We ran r2SCAN on UAm<sub>6</sub>O<sub>12</sub> [R-3] and found that its B<sub>0</sub> is 148 GPa.
We ran r2SCAN on Mg<sub>3</sub>MoO<sub>6</sub> [R-3] and found that its mean on-site interatomic force constant (IFC) for Mg is 150 N/m, its mean on-site interatomic force constant (IFC) for Mo is 581 N/m and its mean on-site interatomic force constant (IFC) for O is 222 N/m.
We ran MACE-MPA-0 (machine-learned potential) on In<sub>5</sub>AgCu [I4mm] and found that its E<sub>form</sub> is 0.04 eV/atom.
We ran r²SCAN+rVV10 on ZnMnTeSe [R3m] (at 300 K) and found that its heat-carrier mean free path (median) is 140 nm, its median speed of heat-carrying phonons is 2.0 km/s and its median heat-carrier lifetime is 78 ps.
We ran r2SCAN on TlGaGeF6 [C2] and found that its electron effective mass at 12° from the c axis is 1.8 mₑ, its m<sub>e</sub>* (12° from a*) is 2.6 mₑ and its effective mass of electrons along the crystallographic b axis is 3.4 mₑ.
We ran r²SCAN+rVV10 on CaGeSe<sub>2</sub> [Pm] and found that its Ge 4s electron count per atom (filled states) is 1.9, its Ge 4s-band center vs. VBM (occupied states) is -6.94 eV, its Ge 4p electron count per atom (filled states) is 2.0, its Se 4p electron count per atom (filled states) is 4.9 and its Se 4p-band center vs. VBM (occupied states) is -2.85 eV.
When HgCdIn2I4 [C2/m] is calculated with r²SCAN+rVV10, the cell volume per atom is 34.6 Å^3/atom.
When BaC<sub>2</sub>O<sub>4</sub>·H<sub>2</sub>O [C2/m] is calculated with GW (G0W0@r²SCAN), the calculated direct band gap is 6.91 eV, the Z factor at the valence band edge is 0.81, the QP weight at the CBM is 0.83, the calculated band gap in the presence of spin-orbit coupling is 6.71 eV and the calculated lowest direct bandgap including spin-orbit interaction is 6.91 eV.
When CuTa<sub>2</sub>Sb<sub>3</sub> [P-4m2] (using the CuZr<sub>2</sub>Sb<sub>3</sub> cell parameters) is calculated with r2SCAN (remark: without LO-TO splitting), the highest optical phonon frequency at Γ is 154 1/cm.
When C<sub>10</sub>H<sub>11</sub>ClN<sub>2</sub>O<sub>2</sub>S [P-1] is calculated with r²SCAN+rVV10, the single-crystal elastic constant C44 is 9.6 GPa, the single-crystal elastic constant C55 is 3.9 GPa, the single-crystal elastic constant C66 is 5.3 GPa, the single-crystal elastic constant C14 is 0.5 GPa, the single-crystal elastic constant C15 is -0.1 GPa and the single-crystal elastic constant C16 is 0.9 GPa.
We ran r²SCAN+rVV10 on ordered SnTe<sub>0.5</sub>Se<sub>1.5</sub> [Pmn2<sub>1</sub>] and found that its interband ε<sub>2</sub> at 3 eV is 6.9 and its interband ε<sub>2</sub> at 5 eV is 14.
When a cubic hafnium oxide (111)/strontium oxide (100) stack is calculated with r²SCAN+rVV10, the work of separation is 0.784 J/m^2, the minimum distance across the interface d<sub>min</sub> is 1.93 Å and the interface dipole is 1.67 eV.
When ZrTa<sub>2</sub>C [Cmmm] (-1% (001) biaxial strain) is calculated with HSE06, the min. optical phonon freq. at Γ (imag. as negative) is 115.3 1/cm.
When TiPdGe [F-43m] is calculated with PET-OMat-S (machine-learned potential) (remark: without LO-TO splitting), the highest optical phonon frequency at Γ is 244 1/cm.
We ran r²SCAN+rVV10 on a BeZn<sub>3</sub>Se<sub>4</sub>(11-20) slab [R3m] (thickness t = 7.8 Å) and found that its surface energy γ is 0.52 J/m^2.
We ran r2SCAN on ZrSn [Pnma] and found that its interband ε<sub>2</sub> at 0.5 eV is 67, its interband ε<sub>2</sub> at 0.75 eV is 46, its interband ε<sub>2</sub> at 1 eV is 33, its interband ε<sub>2</sub> at 1.25 eV is 27, its interband ε<sub>2</sub> at 1.5 eV is 22 and its interband ε<sub>2</sub> at 2 eV is 17.
When Rb<sub>2</sub>(PF<sub>6</sub>)Cl [C2/m] is calculated with r2SCAN, the n-type DOS effective mass is 0.53 mₑ, the conduction band effective density of states N<sub>c</sub> at 300 K is 9.6e+18 cm⁻³, the spacing of the two lowest CBs is 2.13 eV, the m<sub>h</sub> is 48 mₑ, the m*<sub>DOS</sub>,h is 32 mₑ and the VB effective density of states at 300 K is 4.6e+21 cm⁻³.
We ran r2SCAN on Ba<sub>2</sub>BN<sub>2</sub>F [Pnma] and found that its mean on-site interatomic force constant (IFC) for Ba is 92 N/m, its mean on-site interatomic force constant (IFC) for B is 568 N/m, its mean on-site interatomic force constant (IFC) for N is 313 N/m and its mean on-site interatomic force constant (IFC) for F is 57 N/m.
When double perovskite Sr<sub>2</sub>NiTeO<sub>6</sub> [C2/m] is calculated with HSE06, the calculated bandgap energy is 3.82 eV. In the lab, it shows a band gap of 3.71 eV (powder, 298 K, diffuse reflectance).
When La<sub>2</sub>CuSi [Pmm2] is calculated with LDA, the density of states within about 0.2 eV of the Fermi energy is 0.776 states/eV per atom and the Fermi velocity averaged over the Fermi surface is 2.486 10⁵ m/s.
We ran r²SCAN+rVV10 on K2PbPuS4 [P2/m] and found that its energy above the hull (EAH) is 0.0 meV per atom, its atomisation energy per atom is 4.09 eV/atom, its crystal density is 5.04 g/cm³ and its formation energy with SOC is -1.447 eV/atom.
When Ba6PtP [C2/m] is calculated with r²SCAN+rVV10, the single-crystal elastic constant C11 is 29.8 GPa, the single-crystal elastic constant C12 is 5.1 GPa, the single-crystal elastic constant C13 is 11.4 GPa, the single-crystal elastic constant C22 is 16.7 GPa, the single-crystal elastic constant C23 is 5.2 GPa and the single-crystal elastic constant C33 is 27.6 GPa.
We ran PET-OMat-S (machine-learned potential) on Pb<sub>3</sub>CdS<sub>2</sub>Se<sub>2</sub> [R3m] and found that its Hill shear modulus is 18.20 GPa, its E<sub>VRH</sub> is 48.77 GPa, its C<sub>11</sub> is 71.18 GPa, its C<sub>12</sub> is 41.64 GPa, its C<sub>13</sub> is 39.62 GPa and its C<sub>33</sub> is 71.72 GPa.
When Sr<sub>3</sub>NF<sub>3</sub> [Pm-3m] is calculated with PBEsol (remark: doubtful), the ε<sub>s</sub> is 15.1.